Calculated properties

Be4Te3Se in Amm2
functional: PET-MAD-S 1.6+D3(BJ) (machine-learned potential)
lowest zone-centre optic mode frequency (negative when imaginary): 22.98 cm^-1

Hf2SnNbO8 in Cmm2
functional: GGA-PBEsol
lowest zone-centre optic mode frequency (negative when imaginary): 93.35 cm^-1

Ru2PdPtO8 in Immm
functional: r²SCAN
lowest zone-centre optic mode frequency (negative when imaginary): -94.45 cm^-1

CaLa2Zn3 in P4/mmm
functional: SevenNet-0 (machine-learned potential)
lowest zone-centre optic mode frequency (negative when imaginary): 44.91 cm^-1

BeZn3Te4 in R3m
functional: MACE-MPA-0+D3(BJ) (machine-learned potential)
lowest zone-centre optic mode frequency (negative when imaginary): 31.49 cm^-1

α-PbO2-type titanium dioxide, -0.5% biaxial strain in the (001) plane
functional: r²SCAN
lowest zone-centre optic mode frequency (negative when imaginary): 150.5 cm^-1
⟨ε∞⟩: 6.709
directionally averaged long-wavelength refractive index: 2.590
experiment: unstrained TiO2 (P42/mnm): electronic permittivity 6.34 (average over crystal directions); unstrained TiO2 (phase not stated): refractive index 2.58

Nb2VMo in Fm-3m
functional: MACE-MPA-0 (machine-learned potential)
lowest zone-centre optic mode frequency (negative when imaginary): 184.1 cm^-1

CaAlGeH in P3m1
functional: GGA-PBEsol
lowest zone-centre optic mode frequency (negative when imaginary): 140.0 cm^-1
⟨ε∞⟩: 15.04
directionally averaged long-wavelength refractive index: 3.878

CaHf2Pt2 in I4/mmm
functional: HSE
lowest zone-centre optic mode frequency (negative when imaginary): 109.5 cm^-1

VWRhNi in Pmmm
functional: HSE12
lowest zone-centre optic mode frequency (negative when imaginary): 142.6 cm^-1

MoSiB4 in P6/mmm
functional: MACE-MPA-0 (machine-learned potential)
lowest zone-centre optic mode frequency (negative when imaginary): -235.9 cm^-1

CuTaGe in I4/mmm
functional: GGA-PBEsol
lowest zone-centre optic mode frequency (negative when imaginary): 85.95 cm^-1
basal-plane resistivity due to electron-phonon scattering at room temperature: 26.96 μΩ cm
ρph(300 K) along c: 27.48 μΩ cm
electron-phonon mass enhancement parameter λ: 0.274
electron MFP at room temperature: 10.33 nm

WCo4Al3 in I4/mmm, on the lattice of WRu4Al3
functional: r²SCAN
lowest zone-centre optic mode frequency (negative when imaginary): 150.7 cm^-1

Zr2AgAl in P4/mmm, +1.5% uniaxial strain along [110], other dimensions held
functional: GGA-PBEsol
lowest zone-centre optic mode frequency (negative when imaginary): 110.1 cm^-1

Y2CuAgSn in Amm2, at 4 GPa
functional: GGA-PBEsol
lowest zone-centre optic mode frequency (negative when imaginary): 80.39 cm^-1

Pb2CdSnS4 in R-3m
functional: r²SCAN
lowest zone-centre optic mode frequency (negative when imaginary): 35.45 cm^-1